Calculations on tetragonal Cs2KHfOF5 in I4mm, #107 with r2SCAN yield a calculated bandgap of 5.49 eV. With r2SCAN, we obtain for orthorhombic MoNiIr2 in Pmmn, #59 an elastic modulus c44 of 132 GPa, an elastic modulus c55 of 117 GPa and an elastic modulus c66 of 117 GPa. Calculations on Ir substituting for V in ScVO4 in C2/c (1 in 4) with mBEEF yield a calculated width of the largest electronic gap close to EF of 0.435 eV and a calculated HOMO-LUMO gap of 0.435 eV. In the lab, undoped ScVO4 (I41/amd) shows an optical gap of 3.49 eV (77 K, lowest band of the luminescence excitation spectrum). With r2SCAN, we obtain for Au6Zn5Ga in Cmmm a Fermi-level DOS projected onto Au 5d orbitals (per eV per Au atom) of 0.059, a Fermi-level DOS projected onto Zn 3d orbitals (per eV per Zn atom) of 0.005, a Fermi-level DOS projected onto Ga 4s orbitals (per eV per Ga atom) of 0.12 and a Fermi-level DOS projected onto Ga 4p orbitals (per eV per Ga atom) of 0.33. Calculations on the (001) facet of tetragonal RbScO(CN2) in P4/nmm, #129 with r2SCAN+rVV10 yield a surface ionization energy of 4.72 eV. Calculations on tetragonal Zr2CrRh in P4/mmm, #123 with r2SCAN yield an ωp of 2.93 eV, an rms electron group velocity at EF of 3.84 ×10⁵ m/s, a product of resistivity and mean free path of 22.8 ×10⁻¹⁶ Ω m², a lowest Drude plasma frequency of 1.59 eV, a maximum plasma frequency of 3.41 eV and a ρλ product along the best axis of 16.8 ×10⁻¹⁶ Ω m². With r2SCAN, we obtain for the (100) surface of Pt7Zn12 in Pbam (ending in Zn over 2 Zn) a workfunction of 4.23 eV. Calculations on electrons in Pd3P2Se6S2 in P-3m1 with HSE06 with spin–orbit coupling yield a maximum S²σ/τ at 300 K of 8.3 ×10¹⁰ W/(m K² s), a maximum S²σ/τ at 600 K of 19 ×10¹⁰ W/(m K² s) and a maximum S²σ/τ at 900 K of 31 ×10¹⁰ W/(m K² s). Calculations on Na on Ca's site next to O on F's site in CaF2 in Fm-3m with r2SCAN yield a lowest energy found relative to the nearest-neighbour configuration for defects 4.51 Å apart in charge state -2 of -0.53 eV. Calculations on triclinic CoPuO4(OH)2 in P-1, #2 with HSE06 yield a calculated bandgap of 2.65 eV. Calculations on monoclinic SrSnSiS4 in P2_1/m, #11 with HSE06 yield a calculated lowest direct bandgap of 3.01 eV, a calculated Eg (with SOC) of 2.72 eV and a calculated lowest direct bandgap including spin-orbit interaction of 2.97 eV. Calculations on cubic Sr2AuP in Fm-3m, #225 with SOGGA yield a lowest zone-centre optic mode frequency (negative when imaginary) of 75.43 1/cm and a birefringence (ne − no) of 0.000. Calculations on cubic CaMgZnAl in F-43m, #216 with LDA yield a lowest zone-centre optic mode frequency (negative when imaginary) of 119.3 1/cm. Calculations on the Va_Ca defect in trigonal CaTiTeO6 in P312, #149 (in the growth that favours it most) with r2SCAN with HSE06 band edges (remark: further charges may be stable) yield a defect formation energy E^f for a mid-gap Fermi level of 3.89 eV. Calculations on Na5Al(PO4)2F2 in P-3 (at 300 K) with r2SCAN yield an a-axis phonon thermal conductivity κph of 1.3 W/m-K, a b-axis lattice thermal conductivity of 1.3 W/m-K and a lattice thermal conductivity along the c axis of 1.4 W/m-K. Calculations on amorphous Hf59Zr41 oxide with r2SCAN+rVV10 (remark: a learned potential made the glass; this method failed its lab check; its conductivities tend to be low) yield an Allen–Feldman κ at 100 K of 0.425 W/m-K, an Allen–Feldman κ at 150 K of 0.600 W/m-K, an Allen–Feldman κ at 200 K of 0.733 W/m-K, an Allen–Feldman κ at 250 K of 0.828 W/m-K, an Allen–Feldman κ at 400 K of 0.981 W/m-K and an Allen–Feldman κ at 500 K of 1.03 W/m-K. Calculations on tetragonal InGaSb2(100) [zincblende (110)] with a TiO2(110) [P4_2/mnm] overlayer with r2SCAN+rVV10 with HSE06 band edges yield a band offset VBM(TiO2) − VBM(InGaSb2) of -3.19 eV and a band offset CBM(TiO2) − CBM(InGaSb2) of 0.08 eV. With r2SCAN, we obtain for type IV KGdP4O12 a Vzz at the K nucleus of -1.51 ×10²¹ V/m², an asymmetry parameter of the electric field gradient at K of 0.68, a magnitude of the K quadrupole coupling constant of 2.20 MHz, a highest ν_NQR(K) of 1.18 MHz, a Vzz at the Gd nucleus of -9.95 ×10²¹ V/m² and an asymmetry parameter of the electric field gradient at Gd of 0.97. Calculations on orthorhombic SrY2Se3 in Immm, #71 with r2SCAN+rVV10 yield an unscreened intraband plasma energy of 4.77 eV, an unscreened plasma energy (minimum over polarisation directions) of 4.21 eV, a lowest bulk plasmon energy of 2.24 eV, a width of the transparent window on the high-energy side of the plasmon of 0.44 eV, a localised surface plasmon Q factor (−ε1/ε2) for 633 nm light of 1.2 and a solar absorptance of an opaque sample of 44 %. Calculations on tetragonal TaCrPt2 in P4/mmm, #123 with r2SCAN with spin–orbit coupling yield a spin magnetisation of 0.45 T. Calculations on rock-salt AgF in Fm-3m with rev-vdW-DF2 yield a formation energy of -0.97 eV per atom. Experimentally, it has a formation enthalpy of -206 kJ/mol (cubic, 298 K). Calculations on D023 MnPd3 in I4/mmm, #139 with HSE06 (remark: not the ground state) yield a magnetic moment of 1.28 μ_B/atom. Calculations on monoclinic CsHS in P2_1/m, #11 (+0.5% biaxial strain in the (010) plane) with PBEsol+D3(BJ)+SOC yield a calculated bandgap of 2.99 eV. Calculations on Cd2SnS2Se in P3m1 (on the lattice of Pb2SnS2Se) with PBEsol (remark: doubtful: a control may not isolate what it is meant to, or may not be quite as described) yield a lowest zone-centre optic mode frequency (negative when imaginary) of -36.55 1/cm. With r2SCAN, we obtain for MnP-type PtGe a mean on-site interatomic force constant (IFC) for Pt of 136 N/m and a mean on-site interatomic force constant (IFC) for Ge of 147 N/m. With r2SCAN+U+rVV10, we obtain for triclinic NaLi2MnBr6 in P1, #1 a VB1–VB2 splitting in the spin channel of the VBM of 0.18 eV and an energy separation between the spin-up and spin-down valence-band maxima of 0.25 eV. With r2SCAN, we obtain for cubic CaSn3 (100) in Pm-3m, #221 (top layer CaSn, then 2 Sn) a workfunction of 2.91 eV. Calculations on monoclinic CsScGeSe3 in P2_1/m, #11 with r2SCAN+rVV10 yield a ΔE_hull of 11 meV/atom, a cohesive energy of 4.23 eV per atom and a theoretical density of 4.53 g cm⁻³. With r2SCAN, we obtain for orthorhombic IrCuZn2 in Cmmm, #65 an interband imaginary permittivity ε″ at 3 eV of 11 and an interband imaginary permittivity ε″ at 5 eV of 8.5. Calculations on SeO2 in Cc with r2SCAN+rVV10 yield a VB1–VB2 splitting of 0.20 eV. With r2SCAN+rVV10, we obtain for CdI2-type SiS2 in P-3m1, #164 (at 600 K) a frequency at 50% cumulative lattice thermal conductivity for 100 nm grains of 155 1/cm and a frequency at 90% cumulative lattice thermal conductivity for 100 nm grains of 307 1/cm. With r2SCAN, we obtain for a-SiO2/largely crystalline HfO2 with a layer of (Nb,Zr)Ox, Nb:Zr = 75:25 (remark: a learned potential made the glass) a change in threshold voltage of -0.156 V, an additional thickness of 3.194 angstrom and an energy relative to the crystalline oxide, normalised per cation of 0.098 eV.